DFT results

compound & symmetry & case & method & remark & magnetic moment [μ_B/atom] & experiment \\
\hline
CuGaSe2 & P-4m2 & - & r2SCAN meta-GGA & - & 0.00 & - \\
B$_2$FeMo$_2$ & P4/mbm & +1.6% biaxial strain in the (110) plane & r2SCAN meta-GGA & - & 0.49 & - \\
CsYMnS3 & Cmcm & - & r2SCAN+rVV10 & - & 0.00 & - \\
Co$_2$O$_5$Sr$_2$ & Ima2 & - & r2SCAN+D3 & in its own antiferromagnetic order & 0.00 & - \\
Mo2CoB2 & P4/mbm & - & r2SCAN meta-GGA & - & 0.00 & - \\
Mg$_4$Ni$_5$Sb$_4$ & R3m & - & r2SCAN meta-GGA & - & 0.00 & - \\
GeLuRu & P$\bar{6}$2m & - & r2SCAN meta-GGA & - & 0.00 & - \\
Co$_2$F$_6$Ra & P$\bar{3}$1m & - & r2SCAN+U & - & 0.67 & - \\
CrNaSe$_2$ & R$\bar{3}$m & - & r2SCAN meta-GGA & - & 0.75 & saturation moment per atom = 0.75 μB (single crystal, in a saturating field, 2 K, SQUID magnetometry) \\
Bi$_2$FeMnO$_6$ & P1 & - & HSE06 hybrid DFT & - & 0.10 & - \\
CdPd$_4$Si$_3$ & Pmn2$_1$ & - & r2SCAN meta-GGA & - & 0.00 & - \\
Al$_3$Ga$_3$O$_8$ & P$\bar{1}$ & - & r2SCAN meta-GGA & - & 0.00 & - \\
KLuZnTe3 & Cmcm & - & r2SCAN+rVV10 & - & 0.00 & - \\
F$_6$MoNi & R$\bar{3}$ & +1.2% uniaxial strain along [0001] & HSE06 hybrid DFT & - & 0.00 & - \\
Co$_7$GaNi$_8$ & P4/mmm & - & r2SCAN meta-GGA & - & 1.10 & - \\
Li$_3$Mn$_4$O$_8$ & C2/m & - & r2SCAN+U & - & 0.07 & - \\
Ba$_2$CrNbO$_6$ & Fm$\bar{3}$m & - & HSE06 hybrid DFT & not the ground state & 0.30 & - \\
As$_2$Cu$_2$O$_{10}$U & C2/m & - & r2SCAN meta-GGA & - & 0.00 & - \\
Pu$_2$RbSe$_6$Tl$_3$ & C2/m & - & r2SCAN+rVV10 & - & 0.00 & - \\
LiO$_5$Sc$_4$ & I4/m & - & r2SCAN meta-GGA & - & 0.00 & - \\
BaIrO$_6$Pt & P312 & - & GGA-PBEsol & - & 0.16 & - \\
Cl$_3$LiMn & R$\bar{3}$ & - & r2SCAN+U & - & 0.00 & - \\
TiCrRuAl & F-43m & - & r2SCAN meta-GGA & - & 0.75 & - \\
Sc12Ni6Ga & Im-3 & - & r2SCAN meta-GGA & - & 0.12 & - \\
Cr$_3$Ge$_2$Zr & P6$_3$/mmc & - & r2SCAN meta-GGA & - & 0.33 & - \\
IrNa$_4$O$_5$ & P$\bar{1}$ & - & r2SCAN meta-GGA & - & 0.00 & - \\
Rb2GeSe3 & C2/m & - & r2SCAN+rVV10 & - & 0.00 & - \\
Cu$_2$VZn$_3$ & P4/mmm & - & r2SCAN meta-GGA & - & 0.00 & - \\
Ga3 Hg1 Li1 Sb4 & #215 & - & r2SCAN+rVV10 & - & 0.00 & - \\
Sc2WO6 & P321 & - & HSE06 hybrid DFT & - & 0.00 & - \\
Ti2NiGe2 & I-42d & - & r2SCAN meta-GGA & - & 0.00 & - \\
As$_3$Rb$_2$ & Fmmm & - & r2SCAN+rVV10 & - & 0.00 & - \\